First-principles data

## MoBr3 in P63/mcm
r2SCAN+U results
ρ: 4.26 g/cm³
observed: density 4.89 g/cm³ (hexagonal, 298 K)

## CeNi2Si2 in I4/mmm, No. 139
DFT (r2SCAN) results
ρ: 6.78 g/cm³
energy relative to the most stable decomposition products: 15 meV atom⁻¹
cohesive energy (E_coh): 5.33 eV atom⁻¹
total DOS at the Fermi energy: 0.74 per eV per atom

## BaSnSiS4 in Ama2, No. 40
DFT (PBE) results
calculated lowest direct bandgap: 2.19 eV

## ZrZnBi in P4/nmm, No. 129
DFT (r2SCAN) results
magnetic moment: 0.00 μB/atom

## Hf4SiGe3S4 in I-42m, No. 121
DFT (PBEsol) results
ΔEf: -1.20 eV atom⁻¹

## Be5Cl6F4 in I-4, No. 82
DFT (r2SCAN) results
mean atomic volume: 23.3 A^3/atom

## Cr2SiB2 in Pmmn, No. 59
DFT (r2SCAN) results
ΔEf: -0.29 eV atom⁻¹

## Li2MgAg3 in P-3m1, No. 164
DFT (PBEsol) results
ρ: 6.245 g/cm³
mean NN distance: 2.712 Å
unit-cell edge length a: 4.493 Å
c-axis lattice parameter: 5.503 Å
mean bond length at the Mg site for 8-fold coordination: 2.778 Å
mean bond length at the Li site for 8-fold coordination: 2.740 Å

## NaMnWCl6 in P312, No. 149
r2SCAN+U results
ρ: 3.57 g/cm³
energy relative to the most stable decomposition products: -7 meV atom⁻¹

## GePbC2 in P-4m2, No. 115
DFT (PBEsol) results
ρ: 8.554 g/cm³
mean NN distance: 2.074 Å
unit-cell edge length a: 3.446 Å
c-axis lattice parameter: 4.968 Å
mean Pb-site bond distance (CN = 4): 2.241 Å

## MnFeB in P4/mbm, No. 127
DFT (r2SCAN) results
ΔEf: -0.23 eV atom⁻¹

## B1 BaS
PBE+D3(BJ) results
mean atomic volume: 32.3 A^3/atom
observed: volume 32.58 Å³/atom (diffraction)

## RbTiIO6 in P312, No. 149
r2SCAN with independent particles and G0W0's gap, at long wavelengths results
long-wavelength birefringence in the independent-particle approximation: 0.116
n(0) (IPA): 1.78

## Bi3Te3BrCl2 in P31m, No. 157
r2SCAN+D3 results
magnetic moment: 0.00 μB/atom

## RbCO2N6 in P-1, No. 2
r2SCAN+rVV10 results
ρ: 2.63 g/cm³
cohesive energy (E_coh): 4.36 eV atom⁻¹

## Pb2ScPaO6 in R3, No. 146
DFT (r2SCAN) results
ρ: 8.64 g/cm³
energy relative to the most stable decomposition products: 65 meV atom⁻¹
cohesive energy (E_coh): 6.08 eV atom⁻¹

## HgCd3S2Se2 in Pmm2, No. 25, on the lattice of HgZn3S2Se2
DFT (r2SCAN) results
mean NN distance: 2.426 Å
mean Cd-site bond distance (CN = 4): 2.446 Å

## Ag in Fm-3m, No. 225, +1.5% shear strain between [001] and [110]
DFT (PBEsol) results
mean NN distance: 2.850 Å
shortest Ag nearest-neighbour distance: 2.850 Å
maximum first-shell Ag–neighbour separation r_max: 2.881 Å

## AlB2-type MgB2 in P6/mmm, at 10 GPa
DFT (r2SCAN) results
resistivity ρ at 300 K: 5.0 μΩ cm
observed: MgB2 (AlB2 type, P6/mmm) at ambient pressure: resistivity 10 μΩ cm (300 K, clean sample)

## SnSi3 in P3m1, No. 156
DFT (PBE) results
mean density of states in a window of roughly ±0.2 eV centred on EF: 0.084 states/eV per atom

## BaPtZn4 in P-6m2
r2SCAN+rVV10 results
mean atomic volume: 19.3 A^3/atom

## TiSiSe3 in R-3, double counting: following, kelvin: 600
PBEsol+DMFT at 600 K results
DMFT magnetic-ion character of the band-edge states (lesser of the two edge values, 0 if there is no gap or a broad band defines it): 0.0 %

## NaBaThF7 in P21/m, No. 11
an estimate of Eu²⁺'s light (r2SCAN+U ΔSCF and a learned potential's force constants) results
estimated Eu²⁺ Stokes shift: 0.27 eV
estimated Eu²⁺ emission bandwidth at 300 K: 210 meV

## BeZrN2 in I-42d, No. 122
DFT (r2SCAN) results
ρ: 4.68 g/cm³
energy relative to the most stable decomposition products: 315 meV atom⁻¹
cohesive energy (E_coh): 6.01 eV atom⁻¹

## Cs2SnH2F4 in I4/mmm, No. 139
r2SCAN+rVV10 results
quadrupolar splitting (QS) of tin-119: 3.45 mm/s

## BaCrSi2O6 in I4/mmm, No. 139
r2SCAN+U results
maximum on-site magnetic moment: 2.88 μB
saturation magnetization: 0.00 T
FM stabilisation energy against the most favourable competing order: -187 meV per magnetic atom

## BaCuScSe3 in Cmcm, No. 63
vdW-DF3-opt2 results
ρ: 5.66 g/cm³
energy relative to the most stable decomposition products: -51 meV atom⁻¹

## AlB2-type ZrB2, +1% biaxial strain in the (10-10) plane
DFT (r2SCAN) results
mean density of states in a window of roughly ±0.2 eV centred on EF: 0.101 states/eV per atom
E(ε) − E(0): 3.779 meV atom⁻¹
average in-plane stress (tensile positive): 5.789 GPa

## ceria (CeO2), +1.5% biaxial strain in the (001) plane, other dimensions held
SevenNet-l3i5 (machine-learned potential) results
E(ε) − E(0): 7.719 meV atom⁻¹
average in-plane stress (tensile positive): 5.886 GPa

## CaZnAsF in R-3m, No. 166
r2SCAN+rVV10 results
mean atomic volume: 18.0 A^3/atom

## In2AsSb in P3m1, No. 156
DFT (LDA) results
lowest optical phonon frequency at Γ (imaginary shown as negative): 33.34 cm-1

## Cs2TiF6 in P-3m1, No. 164, +0.75% biaxial strain in the (0001) plane
DFT (PBEsol) results
lowest optical phonon frequency at Γ (imaginary shown as negative): 50.03 cm-1
mean electronic dielectric constant ε∞: 2.471
direction-averaged n(0): 1.572
birefringence Δn (ne − no): -0.034